Computed values

Pd2AgGa2 in P4/mbm
functional: DFT-r2SCAN
hull distance: 50 meV per atom
crystal binding energy relative to isolated atoms: 3.82 eV per atom
DOS at the Fermi level: 0.31 per eV per atom
bare electronic specific heat coefficient γ: 3.70 mJ/(mol K²)
crystallographic density Dx: 9.93 g/cm3

Ca2 O5 Ru1 in C2, no. 5
functional: PET-OMat, harmonic, on a structure that the potential relaxed and DFT didn't
upper-to-lower edge frequency ratio of the lowest phonon band gap (machine-learning potential, 1 if no gap): 1.09
zero-point vibrational energy (ZPVE) from a machine-learning interatomic potential: 56.6 meV per atom
harmonic lattice entropy at 298 K from ML force field phonons: 182.4 J/(mol K)

Ir1 Pt1 Si1 in F-43m, no. 216
functional: DFT-r2SCAN
lowest zone-centre optic mode frequency (negative when imaginary): 189.4 cm^-1
average linear thermal expansion coefficient at room temperature: 6.307 ppm/°C
Grüneisen coefficient at a temperature of 300 K: 1.962
constant-pressure heat capacity at room temperature: 68.55 J/(mol K)
standard entropy at 298.15 K: 88.11 J/(mol K)

Co5GaAl2B2 in P4/mbm
functional: DFT-r2SCAN
hull distance: 18 meV per atom
crystal binding energy relative to isolated atoms: 4.95 eV per atom
DOS at the Fermi level: 0.15 per eV per atom
bare electronic specific heat coefficient γ: 3.6 mJ/(mol K²)
crystallographic density Dx: 7.28 g/cm3

Ag1 C1 Sc2 Y1 in P4/mmm, no. 123
functional: DFT-r2SCAN
hull distance: 57 meV per atom
crystal binding energy relative to isolated atoms: 4.95 eV per atom
DOS at the Fermi level: 0.53 per eV per atom
bare electronic specific heat coefficient γ: 6.30 mJ/(mol K²)
crystallographic density Dx: 4.96 g/cm3

Ba1 O9 Si4 in P-6c2, no. 188
functional: DFT-r2SCAN
constant-volume heat capacity (Cv, 50 K): 29 J/(mol K)
constant-volume heat capacity (Cv, 100 K): 76 J/(mol K)
constant-volume heat capacity (Cv, 200 K): 158 J/(mol K)
constant-volume heat capacity (Cv, 298 K): 216 J/(mol K)
constant-volume heat capacity (Cv, 600 K): 298 J/(mol K)
constant-volume heat capacity (Cv, 1000 K): 329 J/(mol K)

Al3 Ni5 in Cmmm, no. 65
functional: PBEsol+DMFT
electronic specific heat coefficient: 8.992 mJ/(mol K²)

CuNiMnSe4 in Imma
functional: DFT-r2SCAN
hull distance: 18 meV per atom
crystal binding energy relative to isolated atoms: 3.60 eV per atom
DOS at the Fermi level: 0.41 per eV per atom
bare electronic specific heat coefficient γ: 6.72 mJ/(mol K²)
crystallographic density Dx: 6.06 g/cm3

La1 Pd2 Pt1 Si1 in P4mm, no. 99
functional: DFT-r2SCAN
hull distance: 0.0 meV per atom
crystal binding energy relative to isolated atoms: 5.53 eV per atom
DOS at the Fermi level: 0.53 per eV per atom
bare electronic specific heat coefficient γ: 6.25 mJ/(mol K²)
crystallographic density Dx: 10.12 g/cm3
heat of formation with spin-orbit effects included: -1.014 eV per atom

Al2 La5 Ru3 in I213, no. 199
functional: DFT-r2SCAN
specific heat capacity at room temperature: 0.237 J/g·K
electronic heat capacity: 4 J/(mol K)

C1 F2 La6 N3 in C2/m, no. 12
functional: DFT-r2SCAN
hull distance: 25 meV per atom
crystal binding energy relative to isolated atoms: 5.79 eV per atom
DOS at the Fermi level: 0.33 per eV per atom
bare electronic specific heat coefficient γ: 9.4 mJ/(mol K²)
crystallographic density Dx: 6.83 g/cm3

B1 Ca2 Rh1 in C2/m, no. 12
functional: r2SCAN+rVV10
hull distance: 83 meV per atom
crystal binding energy relative to isolated atoms: 4.48 eV per atom
DOS at the Fermi level: 0.56 per eV per atom
bare electronic specific heat coefficient γ: 5.28 mJ/(mol K²)
crystallographic density Dx: 3.46 g/cm3

Co1 Ir1 Sc2 in Fm-3m, no. 225
functional: PBEsol+DMFT
electronic specific heat coefficient: 5.888 mJ/(mol K²)

YB4 in P4/mbm, element: Y
functional: r2SCAN, harmonic
upper bound over lower bound of the lowest forbidden phonon frequency range (DFT-r2SCAN, 1 if there is none): 1.31
zero-point energy EZP from r2SCAN phonons: 105.4 meV per atom
lattice vibrational entropy (r2SCAN, T = 298 K): 58.5 J/(mol K)
centroid of the Y-projected phonon DOS calculated with r2SCAN: 160 cm^-1
Y-sublattice mean force constant at the r2SCAN level: 145 N/m
1D u_rms(Y) at 0 K (r2SCAN): 0.0355 Å

BZO (BaZrO3) in R-3c, no. 167
functional: DFT-r2SCAN
S_vib(50 K): 11.5 J/(mol K)
S_vib(100 K): 38.5 J/(mol K)
S_vib(200 K): 89.0 J/(mol K)
S_vib(298 K): 128.0 J/(mol K)
S_vib(600 K): 206.5 J/(mol K)
S_vib(1000 K): 268.0 J/(mol K)
experiment: BaZrO3 (cubic, Pm-3m): standard entropy = 124.7 J/(mol K) (298 K)

Cu3GaCr8Se16 in R3m
functional: DFT-r2SCAN
hull distance: 2 meV per atom
crystal binding energy relative to isolated atoms: 3.71 eV per atom
DOS at the Fermi level: 0.31 per eV per atom
bare electronic specific heat coefficient γ: 20.4 mJ/(mol K²)
crystallographic density Dx: 5.67 g/cm3

Hf1 O7 Ru1 Ta1 in P21/c, no. 14
functional: PET-OMat, harmonic, on a structure that the potential relaxed and DFT didn't
upper-to-lower edge frequency ratio of the lowest phonon band gap (machine-learning potential, 1 if no gap): 1
zero-point vibrational energy (ZPVE) from a machine-learning interatomic potential: 67.4 meV per atom
harmonic lattice entropy at 298 K from ML force field phonons: 190 J/(mol K)

Np1 Rb1 Rh1 Se3 in P21/m, no. 11
functional: r2SCAN+rVV10
hull distance: 103 meV per atom
crystal binding energy relative to isolated atoms: 4.52 eV per atom
DOS at the Fermi level: 0.32 per eV per atom
bare electronic specific heat coefficient γ: 4.56 mJ/(mol K²)
crystallographic density Dx: 6.32 g/cm3
heat of formation with spin-orbit effects included: -1.221 eV per atom

Al4 Ca1 Pd1 in Cmcm, no. 63
functional: DFT-r2SCAN
hull distance: 64 meV per atom
crystal binding energy relative to isolated atoms: 3.93 eV per atom
DOS at the Fermi level: 0.30 per eV per atom
bare electronic specific heat coefficient γ: 4.20 mJ/(mol K²)
crystallographic density Dx: 3.77 g/cm3

As2 Ba1 Ni1 Ru1 in I-4m2, no. 119
functional: PBEsol+DMFT
electronic specific heat coefficient: 15.410 mJ/(mol K²)

Al4 Ga4 La3 in Immm, no. 71
functional: DFT-r2SCAN
hull distance: 0.0 meV per atom
crystal binding energy relative to isolated atoms: 4.06 eV per atom
DOS at the Fermi level: 0.31 per eV per atom
bare electronic specific heat coefficient γ: 8.1 mJ/(mol K²)
crystallographic density Dx: 5.40 g/cm3

rutile-type silicon dioxide (SiO2)
functional: DFT-PBEsol
lowest zone-centre optic mode frequency (negative when imaginary): 216.7 cm^-1
average linear thermal expansion coefficient at room temperature: 4.111 ppm/°C
linear thermal expansion coefficient perpendicular to the c axis at room temperature: 5.190 ppm/°C
linear expansion coefficient α∥c at room temperature: 1.952 ppm/°C
Grüneisen coefficient at a temperature of 300 K: 1.196
constant-pressure heat capacity at room temperature: 42.39 J/(mol K)
experiment: linear thermal expansion coefficient = 8 10⁻⁶/K (stishovite, along a, 291 to 773 K), linear thermal expansion coefficient = 4.1 10⁻⁶/K (stishovite, along c, 298 to 673 K), Grüneisen parameter = 1.68 (polycrystal, 298 K, thermal Gruneisen parameter from measured heat capacity), heat capacity = 43.23 J/(mol K) (stishovite, 298 K)

paramontroseite vanadium(IV) oxide (VO2), (010)-plane biaxial strain: -2.4%, cell clamped out of plane
functional: PBEsol+DMFT
electronic specific heat coefficient: 24.603 mJ/(mol K²)

Hf1 O4 V1 in P2/c, no. 13
functional: harmonic phonons (r2SCAN+U, with PBEsol+U's Born charges)
r2SCAN+U top-to-bottom frequency ratio of the first phonon gap (1 if gapless): 1
phonon zero-point energy EZP from r2SCAN with a Hubbard U correction: 73.5 meV per atom
phonon entropy at 298 K calculated with r²SCAN+U: 100.2 J/(mol K)
CV at 298 K (harmonic, r²SCAN+U): 109.2 J/(mol K)